Simulation summary

formula & symmetry & lab value & theory & incompressibility [GPa] \\
\hline
Sr3AsClBr2 & P4/mmm & - & LDA & 38 \\
Pd$_6$CoSi$_7$ & P4/mmm, #123 & - & PET-OMat-S (machine-learned potential) & 165 \\
Ru$_7$Al$_2$ & P$\bar{3}$m1, #164 & - & PET-OMat-S (machine-learned potential) & 236 \\
ordered Hf$_{0.5}$Ti$_{0.5}$O$_2$ & P2/c, #13 & Hf0.5Ti0.5O2 (columbite-type (alpha-PbO2), disordered cations, Pbcn): bulk modulus = 147 GPa (ceramic, 300 K, high-pressure x-ray diffraction) & PBEsol & 195 \\
Nb$_2$MoZn & P4/mmm, #123 & - & r2SCAN & 184 \\
ordered ZnTe$_{0.75}$Se$_{0.25}$ & R3m, #160 & - & r2SCAN & 53 \\
YTa$_3$O$_9$ & P2$_1$/m, #11 & - & r2SCAN & 149 \\
Hf$_2$ZrNi$_4$Bi$_2$Sb$_2$ & I$\bar{4}$2m, #121 & - & r2SCAN & 113 \\
MgYAgCu & F-43m & - & PET-OMat-S (machine-learned potential) & 65 \\
La$_2$Ag$_2$Ga$_3$ & C2/m, #12 & - & r2SCAN & 66 \\
Hg$_7$P$_6$Br$_4$ & P2$_1$/c, #14 & - & r2SCAN & 35 \\
HfVSi & P4/nmm, #129 & - & r2SCAN & 171 \\